Simulation summary

Formula, Symmetry, System, Method, Remark, Result, measured
MgAl₃Ge₃, "R3̄, no. 148", -, DFT (r2SCAN), -, ΔH_f -0.04 eV per atom, -
AuCu₂AsTe₄, "I4̄2m, no. 121", -, hybrid DFT (HSE06), -, average volume per atom 27.8 A^3/atom, -
CaSrO4, C2/m, at 12 GPa, hybrid DFT (HSE06), -, calculated band-gap energy 4.60 eV, -
rock-salt zirconium carbide, "Fm3̄m, no. 225", at 600 K, DFT (r2SCAN), -, median mean free path (MFP) of heat-conducting phonons 29 nm; median group velocity v_g of the heat carriers 3.8 km s⁻¹; median relaxation time τ of the heat carriers 6.9 ps, -
chalcopyrite cadmium germanium phosphide, "I4̄2d, no. 122", -, DFT (PBE), -, average volume per atom 23.1 A^3/atom, volume 22.15 Å³/atom (diffraction)
SmNi2Si2, I4/mmm, -, DFT (r2SCAN), 4f moments left out, total magnetic moment per atom 0.00 μB/atom, -
AuSn4, I41/a, "(103) surface, ending in AuSn over Sn", DFT (r2SCAN), -, perpendicular relaxation of the outermost gold atoms away from the slab's central plane -0.68 Å; perpendicular relaxation of the outermost tin atoms away from the slab's central plane -0.29 Å, -
TlZnCl₃, "C2/m, no. 12", -, PET-MAD-S 1.6 (machine-learned potential), -, G_VRH 6.28 GPa; Young's modulus (Voigt–Reuss–Hill average) 16.51 GPa; ν_H 0.315; polycrystalline longitudinal elastic wave velocity v_l 2.285 km s⁻¹; transverse elastic wave velocity in the polycrystal 1.187 km s⁻¹; Debye temperature from elastic constants 130.2 K, -
NaTaF₆ (sodium hexafluorotantalate), "Fm3̄m, no. 225", -, DFT (r2SCAN), -, mean Bader charge on sodium atoms 0.92 e; mean Bader charge on tantalum atoms 3.31 e; mean Bader charge on fluorine atoms -0.70 e, -
BaCuAs₂, "Cmcm, no. 63", -1.5% biaxial strain in the (001) plane, DFT (r2SCAN), -, cell parameter a 4.640 Å; unit-cell edge length b 16.80 Å; unit-cell parameter c 4.601 Å; mass density 6.498 g/cc; mean NN distance 2.723 Å; shortest bond length from Cu to its first coordination sphere 2.517 Å, -
CsFeMoO₅, "Cmc2₁, no. 36", -, DFT (r2SCAN), -, mass density 3.37 g/cc; cohesive energy per atom 5.17 eV per atom, -
MnCuCoAl, "F4̄3m, no. 216", -, hybrid DFT (HSE06), without LO-TO splitting, top zone-centre optical mode 287 cm-1, -
Hf3IrC, Cmcm, -, DFT (r2SCAN), -, distance between the nearest hafnium and carbon atoms 2.29 Å; distance between the nearest hafnium and iridium atoms 2.72 Å, -
AgBiCu₂F₈, "I422, no. 97", -, DFT (r2SCAN), -, total magnetic moment per atom 0.00 μB/atom, -
TiSnO₄, "I4̄m2, no. 119", "+4.5% biaxial strain in the (001) plane, other dimensions held", DFT (r2SCAN), -, mean NN distance 2.032 Å; shortest bond length from Sn to its first coordination sphere 2.095 Å; longest Sn bond length in the first coordination shell 2.105 Å, -
LaAu₂Ga₂, "I4/mmm, no. 139", -, DFT (r2SCAN), -, average volume per atom 21.1 A^3/atom, -
YZn₃N₃, "P6₃/mmc, no. 194", -, DFT (r2SCAN), -, avg. Bader vol. (Y) 12.2 Å^3; avg. Bader vol. (Zn) 11.1 Å^3; avg. Bader vol. (N) 13.6 Å^3, -
Ti₅Sb, "Cmmm, no. 65", -, DFT (r2SCAN), -, slope of ln(magnetic moment) vs. ln(volume) 4.11; K 110 GPa, -
SiTeSe, "R3̄m, no. 166", -, r²SCAN+rVV10, -, average volume per atom 24.6 A^3/atom, -
hcp copper, -, -, DFT (r2SCAN), -, resistivity–mean free path product along the worst axis 6.67 ×10⁻¹⁶ Ω m², -
AgInF4, P21/c, -, DFT (r2SCAN), -, bulk modulus 51 GPa, -
β-ZrNiH, "Cmcm, no. 63", -, DFT (r2SCAN), -, interband ε_2 at 0.5 eV 50; interband ε_2 at 0.75 eV 38; interband ε_2 at 1 eV 30; interband ε_2 at 1.25 eV 25; interband ε_2 at 1.5 eV 24; interband ε_2 at 2 eV 21, -
CuIn₄AlSe₈, "P4̄2m, no. 111", -, r²SCAN+rVV10, -, calculated direct gap E_g^dir 0.65 eV, -
Lu2CN, R-3m, -, DFT (r2SCAN), the magnetic order is undecided, largest local moment 0.34 Bohr magnetons; saturation magnetization 0.10 T; modulus of the electron spin polarization P(E_F) 10 %; energy advantage of parallel spin alignment over the best alternative arrangement 3 meV per magnetic atom, -
LiPaPd2As2, P-3m1, -, hybrid DFT (HSE06), -, calculated direct gap E_g^dir 0.98 eV; calculated E_g^SOC 0.59 eV; calculated direct band gap with SOC 0.84 eV, -
Zn₃(OH)₂F₄, "Pnnm, no. 58", -, hybrid DFT (HSE06), -, calculated direct gap E_g^dir 5.46 eV; calculated E_g^SOC 5.41 eV, -
CuAlSe₂ (copper aluminum diselenide), "P6₃/mmc, no. 194", -, DFT (r2SCAN), -, average volume per atom 21.9 A^3/atom, CuAlSe2 (I-42d): volume 21.54 Å³/atom (diffraction)
RuRh₅, "P2/m, no. 10", -, DFT (PBEsol), -, "near-Fermi-level density of states (DOS, window half-width ≈ 0.4 eV) 1.194 states/eV per atom", -
V₅Cr₄Ir, "P4/mmm, no. 123", -, DFT (r2SCAN), -, total magnetic moment per atom 0.12 μB/atom, -
LaTiNO₂, "P1, no. 1", -, DFT (r2SCAN), -, cell parameter a 5.553 Å; unit-cell edge length b 5.556 Å; unit-cell parameter c 7.988 Å, -
AgBi2InS5, Cmc21, -, r²SCAN shifted to the HSE06 gap, -, n_∞ 2.96; clamped-ion dielectric permittivity ε(∞) 8.75; index of refraction n for 589 nm light 3.34; zero-frequency electronic birefringence Δn(0) 0.149; birefringence at 589 nm 0.191; photon energy at which the direct absorption coefficient reaches 1 μm⁻¹ 2.40 eV, -
PdPt₇Ge₂Bi₂, "I4/mmm, no. 139", -, DFT (r2SCAN), -, avg. Bader vol. (Pd) 13.9 Å^3; avg. Bader vol. (Pt) 20.1 Å^3; avg. Bader vol. (Ge) 16.4 Å^3; avg. Bader vol. (Bi) 23.8 Å^3, -